NaIn4I5 (I4/m) by r2SCAN+rVV10 shifted to the HSE06 gap => computed onset above band gap 0.02 eV, onset of direct absorption at 10 per μm 2.66 eV, direct absorption at 589 nm 0.63 per μm, efficiency of an ideal solar cell 0.5 μm thick by direct absorption 19.7 %
wurtzite-stannite CZTS by r²SCAN => shear modulus 31.8 GPa, Young's modulus 83.8 GPa, Poisson ratio 0.32, density 4.60 g/cm³, hydrostatic bulk modulus 76.2 GPa, universal anisotropy index 0.29 [lab value: Cu2ZnSnS4 (ordered kesterite, I-4): bulk modulus = 74 GPa (300 K, high-pressure powder XRD); Cu2ZnSnS4 (tetragonal): density = 4.49 g/cm³ (directly measured)]
Ag2CdSnTe3S (Cm) by HSE06+SOC => undoped carriers of each sign (300 K) 4.7e+13 per cm³, undoped carriers of each sign (600 K) 4.1e+16 per cm³, undoped carriers of each sign (900 K) 6.3e+17 per cm³
Sr2Ag4Sn3Ge (P-4m2) by r²SCAN => colour CIELAB (L*) 75, colour CIELAB (a*) 14, colour CIELAB (b*) 14, colour CIELAB (C*) 20
BiGeF7 (P21), holes by r2SCAN+SOC => Seebeck coefficient at 900 K (doping 1e+18 per cm³) 699 μV/K, Seebeck coefficient at 900 K (doping 1e+19 per cm³) 501 μV/K, Seebeck coefficient at 900 K (doping 1e+20 per cm³) 305 μV/K, Seebeck coefficient at 900 K (doping 1e+21 per cm³) 126 μV/K
InGa2S2Se (Cm) by r2SCAN+D3(BJ) => mean distance from S to its 3 nearest neighbours 2.411 Å
Sr4Mg3F14 (P-62m) by r²SCAN => static permittivity 10.0
Ta2VRh (P42/mmc), Ti substituting for Ta, 1 in 16 by SG4 => density of states within about 0.4 eV of the Fermi level 0.857 states/eV per atom